Calculated properties

r2SCAN+rVV10 predicts that AgNiSb2 in P-3m1 has a formation energy of -0.10 eV/atom.

r2SCAN+rVV10 predicts that C18H16O3 in P-1 has a formation energy of -0.16 eV/atom.

r²SCAN gives Mo3Cu2 in I4/mmm a formation energy of 0.26 eV/atom.

HSE06+D3 predicts that SrH4P2O6 in P-1 has a formation energy of -1.89 eV/atom.

As measured, NiSO4 (Cmcm) has a formation enthalpy of -216 kcal/mol (298 K). r2SCAN+U predicts that nickel sulfate in Cmcm has a formation energy of -1.52 eV/atom.

r2SCAN+U gives Gd2V2O7 in P-1 a formation energy of -3.12 eV/atom.

WC predicts that Rb8K4AsP3 in Imm2 (remark: doubtful: it includes the strain energy of another functional's geometry) has a formation energy of -0.33 eV/atom.

r²SCAN gives Ti3Ir in Immm a formation energy of -0.61 eV/atom.

SevenNet-0 (machine-learned potential) predicts that PrSeCl in P4/nmm has a formation energy of -2.09 eV/atom.

r²SCAN gives V3Ru2 in P4/mmm a formation energy of -0.32 eV/atom.

r2SCAN+rVV10 predicts that ordered PbAs0.25P0.75 in P-3 has a formation energy of -0.07 eV/atom.

r²SCAN gives CaNi2As2 in I4/mmm a formation energy of -0.73 eV/atom.

r2SCAN+rVV10 predicts that MgInGaTe4 in I-4 has a formation energy of -0.59 eV/atom.

r2SCAN+rVV10 gives AgAlP2S6 in P-31c a formation energy of -0.53 eV/atom.

r2SCAN+rVV10 gives rubidium hexachlorotechnetate(IV) in I4/mmm a formation energy of -1.75 eV/atom.

r²SCAN predicts that CO2 in Cc has a formation energy of -0.89 eV/atom.

r²SCAN gives CaTl3 in Pm-3m a formation energy of -0.28 eV/atom.

Measurements on Co2TiSi (Fm-3m) find a formation enthalpy of -245 kJ/mol, or -0.636 eV per atom (at 298 K, by direct synthesis calorimetry). r2SCAN+rVV10 predicts that Co2TiSi in Fm-3m has a formation energy of -0.70 eV/atom.

LDA gives Pu2Pt2In in P4/mbm (remark: not the ground state) a formation energy of -0.75 eV/atom.

r2SCAN+rVV10 predicts that Sc3InSe6 in C222 has a formation energy of -1.62 eV/atom.

r²SCAN gives L10 CoNi a formation energy of -0.01 eV/atom.

As measured, NiWO4 (P2/c) has a formation enthalpy of -1130 kJ/mol (298 K, Kubaschewski's thermochemical tables). RPBE gives nickel tungstate in P2/c a formation energy of -1.53 eV/atom.

r²SCAN predicts that ScTiN2 in P4/mmm has a formation energy of -2.06 eV/atom.

r²SCAN predicts that Pb5SSe3Te in R3m has a formation energy of -0.64 eV/atom.

r²SCAN gives Mg4Ni2In3 in C2/m a formation energy of -0.16 eV/atom.

optB86b-vdW predicts that Fe3Co2Ni3 in P3m1 (remark: doubtful: it includes the strain energy of another functional's geometry) has a formation energy of 0.04 eV/atom.

r2SCAN+rVV10 predicts that K2BaUSe4 in P2/m has a formation energy of -1.77 eV/atom.

BLYP gives RuNi2Al3 in P4/mmm (remark: doubtful: it includes the strain energy of another functional's geometry) a formation energy of -0.65 eV/atom.

r²SCAN predicts that Ti8IrPt7Ge8 in Imm2 has a formation energy of -0.80 eV/atom.

HSEsol gives CeRhAs in Pnma a formation energy of -1.35 eV/atom.

GGA-PBEsol gives Ba2Nb4O7 in I4/mmm a formation energy of -2.56 eV/atom.

HSE predicts that BaPd(IO3)4 in P1 has a formation energy of -0.64 eV/atom.